First-principles data

With r2SCAN, we obtain for rhombohedral La<sub>2</sub>CCl (R-3m) a net magnetic moment μ of 0.00 μB/atom.

With PBE, we obtain for monoclinic MoSCl<sub>3</sub> (C2/c) an average volume per atom of 28.6 Å³ per atom. In the lab, MoSCl3 (Pnma) shows a volume of 25.29 Å³/atom (293 K, diffraction).

With r2SCAN, we obtain for orthorhombic CuGeSiO<sub>5</sub> (Imm2) a heat of formation of -1.94 eV per atom.

Calculations on hexagonal ZnBaSi (P6<sub>3</sub>/mmc) with HSE06 yield an average volume per atom of 27.1 Å³ per atom. As measured, it has a volume of 26.90 Å³/atom (diffraction).

With PBEsol, we obtain for tetragonal TiSi<sub>3</sub>C<sub>4</sub> (P-4m2) (ε<sub>biax</sub> = -1% in the (001) plane) a stiffness matrix element C13 of 143.7 GPa, a stiffness matrix element C33 of 367.9 GPa, a stiffness matrix element C44 of 61.66 GPa, an E(ε) − E(0) of 2.670 meV atom⁻¹, an average of the two in-plane principal stresses (tension taken as positive) of -3.752 GPa and a Poisson's ratio (Voigt–Reuss–Hill average) of 0.320.

Calculations on cubic NiSc (Pm-3m) with PBEsol yield an average volume per atom of 15.2 Å³ per atom. Measurements on it find a volume of 15.94 Å³/atom (diffraction).

Calculations on hexagonal PaAgLa<sub>2</sub>O<sub>6</sub> (P6<sub>3</sub>/mmc) with r2SCAN yield a heat of formation of -3.34 eV per atom.

With PBEsol, we obtain for In3GaP4 (P-43m) (-3% biaxial strain in the (001) plane) a m<sub>e</sub>* of 0.07 m₀.

Calculations on trigonal Nb<sub>2</sub>C (P-3m1) (at 3 GPa) with WC yield a calculated VBM–CBM gap of 0.00 eV. Measurements on NbC0.5 (alloy, orthorhombic) at ambient pressure find a band gap of 0 eV (a metal, no gap).

With r2SCAN, we obtain for hexagonal TaHfB<sub>4</sub> (P6/mmm) a fraction of incident solar radiation absorbed by a flat surface of 34 %, a −ε′/ε″ (633 nm) of 0.45, a reflectance at 633 nm of 61 %, a polarised reflectance contrast ΔR at 633 nm of 3 points and a second-highest principal plasma energy divided by the highest of 1.

With PBEsol, we obtain for cubic ZnS a directionally averaged hole effective mass (harmonic mean) of 0.354 m₀, an isotropic shear modulus μ (Hill approximation) of 34.54 GPa, an E<sub>Hill</sub> of 90.58 GPa, a stiffness matrix element C11 of 107.8 GPa and a stiffness matrix element C12 of 66.04 GPa. Measurements on it find a hole mass of 0.59 m_e (zincblende, 300 K), a shear modulus of 31.2 GPa (β), a Young's modulus of 74.5 GPa (Cleartran), a C11 of 108 GPa (cubic, single crystal, 298 K) and a C12 of 65 GPa (cubic, single crystal).

Calculations on tetragonal Sn<sub>2</sub>Pt<sub>13</sub>Co<sub>5</sub> (P4/mmm) with PBE yield a μ<sub>0M</sub> of 0.22 T, a modulus of the electron spin polarization P(E<sub>F</sub>) of 14 % and a FM stabilisation energy against the most favourable competing order of 0.0 meV per magnetic atom.